[hybrid DFT (HSE06)] K3CePu2S6 (C2/m): calculated E_gap = 2.12 eV
[HSE06 + spin-orbit coupling] NbRhGe (F-43m): electrical conductivity per relaxation time σ/τ of the undoped material at 900 K = 0.0051 ×10¹⁸ per Ω m s
[DFT (r2SCAN)] SnV3S6 (P63/mcm): largest magnetic moment from the spin density integrated over an atomic sphere = 1.09 μ_B, stabilization energy of the best altermagnetic state over the best competing magnetic state = -11 meV per magnetic atom
[DFT (r2SCAN)] UMn4Al8 (I4/mmm): unscreened Drude ħω_p = 3.56 eV, minimum principal-axis bare plasma energy ħω_p,min = 3.19 eV, lowest volume plasmon energy Ep = 16.79 eV, plasmonic FOM (−Re ε/Im ε) at 633 nm = 0.03, total solar absorptance of an opaque surface = 42 %, visible light transmittance of a 10 nm film = 25 %
[r2SCAN + spin-orbit coupling] Cu2MgGeSe4 (I-42m), holes (remark: The undoped crystal's own electrons and holes change the coefficient by 10 μV/K or more up to 10¹⁸ per cm³ at 600 K and up to 10¹⁹ at 900 K, and the second set's often at heavier doping and lower temperature too. Those values, of which some even have their sign reversed, hang on the gap, and on giving electrons and holes the same relaxation time. r2SCAN usually makes a gap too narrow. HSE06 gives these bands a gap of 1.15 eV): thermopower S with 1e+18 carriers/cm³ at 900 K = -112 μV/K, thermopower S with 1e+19 carriers/cm³ at 900 K = 272 μV/K, thermopower S with 1e+20 carriers/cm³ at 900 K = 342 μV/K, thermopower S with 1e+21 carriers/cm³ at 900 K = 172 μV/K
[r2SCAN+rVV10] amorphous Si0.54Al0.46O1.77 (remark: a learned potential made the glass): mass density = 2.59 g/cm3
[DFT (r2SCAN)] Cu2ZnSiTe3S (Cm), (010) face, outermost layer Te, subsurface Cu, from the bulk band edges: CBM depth below vacuum = 4.43 eV
[DFT (r2SCAN)] EuCu6P2 (P4/mmm): formation enthalpy = -0.38 eV/atom
[DFT (r2SCAN)] Ba2YGaTe5 (Cmc21): a = 4.487 Å, b-axis length = 20.423 Å, cell length c = 14.277 Å; vs expt.: a = 4.441, b = 20.035, c = 14.053 Å (153 K, diffraction, on the paper's own axes)
[r2SCAN+rVV10] FrAcPo2 (P63/mmc): shear modulus μ = 12 GPa, Young's modulus = 32 GPa
[r2SCAN+U] SrFe(AsO4)2 (C2/m): cell volume per atom = 13.3 Å³/atom
[r2SCAN+rVV10 with HSE06 band edges] ordered Ga0.5Al0.5Sb (P-4m2), Ga_{Al} center, optimal growth conditions for forming the defect: midgap formation energy = -0.03 eV
[DFT (PBEsol)] K2NaOBr (P4/mmm): isotropic shear modulus μ (Hill approximation) = 16.31 GPa, Young's modulus E in the Hill approximation = 40.20 GPa, stiffness matrix element C11 = 50.54 GPa, stiffness matrix element C12 = 7.95 GPa, stiffness matrix element C13 = 11.73 GPa
[DFT (r2SCAN)] Sc6GeS3 (P21/m): shear modulus μ = 45 GPa, Young's modulus = 115 GPa
[hybrid DFT (HSE06)] InPS2Se2 (P1): calculated widest gap in the density of states around EF = 3.047 eV, calculated E_LUMO − E_HOMO = 3.047 eV
[r2SCAN+rVV10] CsFeScTe3 (P21/m): formation enthalpy = -1.02 eV/atom